Calculated properties

TiCoIrGa (F-43m)
functional: DFT-r2SCAN
plasma frequency: 3.08 eV
r.m.s. Fermi speed: 4.00 ×10⁵ m/s
ρ_0 × λ: 21.9 ×10⁻¹⁶ Ω m²

Cu4AgBi (F-43m)
functional: DFT-r2SCAN
Re ε_r at 633 nm wavelength: -12
imaginary permittivity ε″ at 633 nm: 19

AgSc5S8 (F-43m), at 300 K
functional: DFT-r2SCAN
median free path of the heat carriers: 52 nm
median v_g (heat carriers): 2.4 km/s
τ_median of heat-conducting phonons: 20 ps

Sr2Bi (I4/mmm)
functional: r2SCAN+rVV10
electronic density of states N(E_F) with SO coupling: 0.29 per eV per atom

Zr3IrAl3Si2 (P-62m)
functional: DFT-r2SCAN
Zr 4d PDOS at E_F (states/eV/Zr atom): 1.09
Ir 5d PDOS at E_F (states/eV/Ir atom): 0.40
Al 3p PDOS at E_F (states/eV/Al atom): 0.19
Si 3p PDOS at E_F (states/eV/Si atom): 0.12

Sc6NiSn2 (P-62m)
functional: DFT-r2SCAN
C11: 136 GPa
C12: 43.6 GPa
C13: 59.7 GPa
C33: 96.2 GPa
C44: 55.8 GPa

Ba4SeS5 (Cm)
functional: HSE06+BSE
binding energy of the lowest Q = 0 exciton: 0.576 eV
energy of the first bright exciton: 2.234 eV

HfNi2B2 (I4/mmm)
functional: DFT-r2SCAN
modulus of rigidity: 158 GPa
modulus of elasticity: 392 GPa
Poisson coefficient: 0.24
ρ: 10.4 g/cc
bulk modulus: 254 GPa
A_U: 0.26

Sc2HI3 (C2/m)
functional: DFT-HSE06
theoretical energy band gap: 0.00 eV

La3Si6N11 (P4bm), holes
functional: HSE06 + spin-orbit coupling
maximum PF/τ at room temperature: 4.9 ×10¹⁰ W/(m K² s)
maximum PF/τ at 600 K: 10 ×10¹⁰ W/(m K² s)
maximum PF/τ at 900 K: 13 ×10¹⁰ W/(m K² s)

Pm-3m SrMg(110) on Pbcn Rh2S3(100)
functional: r2SCAN+rVV10
remark: this method failed a lab check: work of separation
work of separation W_sep: 2.89 J/m^2

Rb4Ba2SnP4 (Cc)
functional: r2SCAN+rVV10
average Bader volume per Rb atom: 30.2 Å^3
average Bader volume per Ba atom: 29.7 Å^3
average Bader volume per Sn atom: 21.7 Å^3
average Bader volume per P atom: 41.5 Å^3

Ba3In2P4 (C2/c)
functional: r2SCAN+rVV10
C11: 84.7 GPa
C12: 21.7 GPa
C13: 34.4 GPa
C22: 107 GPa
C23: 25.0 GPa
C33: 65.8 GPa

AgPb2Cl5 (C2/c)
functional: r2SCAN shifted to the HSE06 gap + spin-orbit coupling
direct absorption onset at α = 1 μm⁻¹: 3.16 eV
theoretical E_onset − E_g: 0.27 eV
direct absorption onset at α = 10 μm⁻¹: 4.13 eV
direct absorption coefficient at 589 nm: 0.00 per μm
ideal PCE at 0.5 μm absorber thickness (direct transitions only): 3.4 %

ilmenite-type NaMnCl3, +1.5% biaxial strain parallel to (11-20)
functional: DFT-PBEsol
frequency of the lowest Γ-point optical mode (negative values denote imaginary frequencies): 79.51 1/cm

C6H2Br2N2O (P212121)
functional: r2SCAN+D3(BJ)
average volume per atom: 14.0 A^3/atom
experiment: volume 13.87 Å³/atom (200 K, diffraction)

FeSi-type ZrSb(100), top layer ZrSb, then ZrSb
functional: DFT-r2SCAN
mean in-plane tensile surface stress: 1.6 N/m

beta-Ga2O3 (C2/m), N on O's site, site 4i at 0.5 0 0.76, in the growth that favours it most
functional: r2SCAN with HSE06 band edges
defect formation energy of the +1 charge state for E_F at the valence band edge: 0.61 eV
defect formation energy of the 0 charge state for E_F at the valence band edge: 1.99 eV
defect formation energy of the -1 charge state for E_F at the valence band edge: 5.01 eV

CaCd2ZnSe4 (R3m), pressure: 4 GPa
functional: DFT-HSE06
lattice parameter along the a axis: 4.203 Å
lattice constant c: 42.23 Å
ρ: 4.983 g/cc
average nearest-neighbor distance: 2.550 Å
shortest Se–X distance (X in the first shell): 2.411 Å
largest Se–ligand distance in the first coordination shell: 2.800 Å

VH2(110) covered by Li(110), lattice match 4
functional: r2SCAN+rVV10
work of separation W_sep: 1.69 J/m^2
shortest nearest-neighbor distance across the interface: 1.72 Å
contact potential difference Φ(film) − Φ(substrate): -0.527 eV

GdBiO3 (R-3)
functional: DFT-r2SCAN
m_e* (∥ ab): 1.4 m_e
electron effective mass m_e* along the c direction: 0.40 m_e

TbCo3B2 (P6/mmm)
functional: DFT-r2SCAN
remark: metallic, and in good metals electrons carry most of the heat
Pugh's ratio B/G: 1.50
longitudinal sound velocity: 6.54 km/s
transverse speed of sound: 3.88 km/s
average speed of sound: 4.30 km/s
Debye temperature θ_D: 580 K
κ_ph,min: 1.6 W/(m·K)

AgMgF6 (P-31c)
functional: DFT-r2SCAN
distance to the convex hull: 40 meV/atom
cohesive energy of the solid: 3.22 eV atom⁻¹
ρ: 4.20 g/cc

Ca3Ir4Sn4(100) (I-43m), 8.0 Å thick layer
functional: r2SCAN+SOC
remark: doubtful: it includes the strain energy of another functional's geometry
surface energy per unit area: 1.38 J/m^2